DFT results

CsK2ZnH5 [No. 140]
functional: r2SCAN shifted to the HSE06 gap
threshold energy for direct absorption of 1 per micrometer: 4.07 eV
theoretical onset energy in excess of the band gap Eg: 0.11 eV
threshold energy for direct absorption of 10 per micrometer: 5.16 eV
direct absorption coefficient at 589 nm: 0.00 per μm
theoretical maximum power conversion efficiency of a 0.5 μm thick solar cell from direct absorption: 0.0 %

Cm2TeI2 [R-3m]
functional: r2SCAN+rVV10
electric field gradient Vzz at Te: 1.75 ×10²¹ V/m²
asymmetry parameter of the electric field gradient at Te: 0.02
electric field gradient Vzz at I: 0.95 ×10²¹ V/m²
asymmetry parameter of the electric field gradient at I: 0.31
magnitude of e²qQ/h at the I site: 15.8 MHz
highest zero-field quadrupole resonance frequency of the I nuclei: 4.65 MHz

Sc5HfAl6 [No. 71]
functional: r2SCAN meta-GGA
mean Bader charge on scandium atoms: 1.27 e
mean Bader charge on hafnium atoms: 0.54 e
mean Bader charge on aluminum atoms: -1.15 e

Sc6GeTe3S2 [C2/m]
functional: r2SCAN meta-GGA
bare conduction-electron plasma energy Ep: 3.31 eV
minimum unscreened ħω_p over polarizations: 2.11 eV
lowest plasmon energy: 17.57 eV
solar absorptance at zero transmittance: 57 %
fraction of daylight transmitted by a 10-nm-thick film: 43 %
spectral width of the indefinite-permittivity range: 0.47 eV

TiIr2Pt [P4/mmm]
functional: r2SCAN meta-GGA
first-neighbor distance r(Ir–Pt): 2.73 angstrom
first-neighbor distance r(Ti–Ir): 2.73 angstrom

LaNiPdSbAs [No. 129]
functional: r2SCAN meta-GGA
CIELAB lightness L*: 74
redness (a*): 0.00
CIELAB yellow-blue coordinate b*: 3
CIELAB chroma C*: 3

Zr15C10N2O3 [No. 8], near configuration
functional: HSE06 hybrid DFT
near-Fermi-level density of states (DOS, window half-width ≈ 0.4 eV): 0.234 states/eV per atom

Sc5Mg4 [I4/mmm]
functional: r2SCAN meta-GGA
worst-axis resistivity scaling figure of merit ρ0 × λ: 26.9 ×10⁻¹⁶ Ω m²

TiNbPt14 [No. 123]
functional: r2SCAN meta-GGA
formation enthalpy: -0.5 eV atom⁻¹

γ-BiB3O6 [No. 14], O_i
functional: HSE06 hybrid DFT
remark: further charges may be stable
(+1/0) donor level above the valence band: 0.80 eV
(+1/0) donor level below the conduction band: 4.13 eV
(0/-2) transition level above the valence band: 3.00 eV
(0/-2) transition level below the conduction band: 1.94 eV

Tl2VCl4 [No. 139]
functional: r2SCAN+U+rVV10
energy above the convex hull: 26 meV/atom
mass density: 5.28 g/cm3
DFT+SOC formation energy: -1.293 eV atom⁻¹

pyrite-type GeN2, holes
functional: HSE06 + SOC
Seebeck coefficient S at T = 900 K and doping concentration 1e+18 cm⁻³: 714 uV/K
Seebeck coefficient S at T = 900 K and doping concentration 1e+19 cm⁻³: 516 uV/K
Seebeck coefficient S at T = 900 K and doping concentration 1e+20 cm⁻³: 319 uV/K
Seebeck coefficient S at T = 900 K and doping concentration 1e+21 cm⁻³: 136 uV/K

rock-salt AgBr [Fm-3m]
functional: r2SCAN meta-GGA
remark: without LO-TO splitting
highest optical phonon frequency at Γ: 82 cm-1
observed: highest zone-centre phonon = 85 cm⁻¹ (25 K, far-infrared reflection)

Na2ZnSn3 [Cm]
functional: r2SCAN, for the best-conducting or the mean polarisation
remark: above a zero of ε1 at 0.43 eV that is too damped to count
lowest plasmon energy (best-conducting or mean polarization): 11.89 eV

Pt(111) on NaBr(100), coincidence cell 2
functional: r2SCAN+rVV10
shortest interatomic distance across the interface: 2.75 angstrom
interface dipole Δ: 1.66 eV

Nb2Mo5 [No. 166]
functional: PET-OMat-S (machine-learned potential)
lowest zone-center optical phonon frequency (negative if imaginary): 166.1 cm-1

HfTiCSe [No. 186]
functional: r2SCAN meta-GGA
compression modulus: 167 GPa

V2Cr3 [No. 139]
functional: BEEF-vdW
near-Fermi-level density of states (DOS, window half-width ≈ 0.4 eV): 0.824 states/eV per atom

MgNi3Ge2 [P6mm]
functional: GGA-PBEsol
shear modulus of elasticity: 61 GPa
elastic modulus: 157 GPa

Nb2V3Al [No. 194], Ti_Nb, 1-in-12 replacement
functional: r2SCAN meta-GGA
lattice parameter a: 4.909 angstrom
cell length c: 8.721 angstrom
average nearest-neighbor distance at the 16-coordinate dopant site: 2.995 angstrom
volumetric strain based on volume per atom: -0.083 %

Ba2CaFeO6 [No. 225], V_O[0], 30 atoms per supercell
functional: GGA-PBEsol
near-Fermi-level density of states (DOS, window half-width ≈ 0.4 eV): 0.455 states/eV per atom
spin polarization near the Fermi level: -16.01 %
total spin magnetic moment of the cell: 9.999 μB
maximum local spin moment: 2.225 μB

HfPd6Ag [No. 38]
functional: r2SCAN meta-GGA
near-Fermi-level density of states (DOS, window half-width ≈ 0.4 eV): 0.739 states/eV per atom
E − E(P4/mmm ordering): 6.193 meV/atom

CrMoSiO6 [No. 102]
functional: r2SCAN+U
site magnetic moment (max.): 2.37 μB
magnetization: 0.00 T
energy of the lowest non-ferromagnetic order relative to the ferromagnetic state: -43 meV per magnetic atom

BaYCuSe3 [No. 11], (010)-oriented surface, slab thickness = 4.1 Å
functional: HSE06 hybrid DFT
specific surface energy: 0.5 J m⁻²

Sc2GeTe4 [No. 12]
functional: HSE06 + SOC
σ3/τ (undoped, 300 K): 4.2e-06 ×10¹⁸ per Ω m s
σ3/τ (undoped, 600 K): 0.010 ×10¹⁸ per Ω m s
σ3/τ (undoped, 900 K): 0.16 ×10¹⁸ per Ω m s

Pr2ZrS5 [No. 62]
functional: r2SCAN meta-GGA
electric field gradient Vzz at Zr: -5.13 ×10²¹ V/m²
asymmetry parameter of the electric field gradient at Zr: 0.90
magnitude of e²qQ/h at the Zr site: 21.8 MHz
highest zero-field quadrupole resonance frequency of the Zr nuclei: 5.87 MHz

ScGe3N5 [No. 194]
functional: r2SCAN meta-GGA
mass density: 5.98 g/cm3
energy above the lowest-energy combination of other phases: 312 meV/atom
cohesive energy Ec: 4.70 eV atom⁻¹

CoTe [No. 194]
functional: r2SCAN meta-GGA
logarithmic volume derivative of the magnetic moment: 1.24
bulk modulus of elasticity: 80.7 GPa

marcasite-type RuP2 [No. 58]
functional: r2SCAN+rVV10
mass density: 6.23 g/cm3
cohesive energy Ec: 5.30 eV atom⁻¹
observed: density = 6.256 g/cm³ (loellingite, 298 K)

LuAg2Al [No. 225]
functional: BEEF-vdW
volume: 20 A^3/atom

TiSi2-type RuAl2, conduction-band electrons
functional: HSE06 + SOC
highest power factor normalised by the relaxation time at 300 K with a Seebeck coefficient of magnitude no less than 100 microvolts per K: 14 ×10¹⁰ W/(m K² s)

C24H20Br2O6 [No. 2]
functional: r2SCAN+rVV10
energy above the convex hull: 256 meV/atom
cohesive energy Ec: 5.04 eV atom⁻¹
mass density: 1.85 g/cm3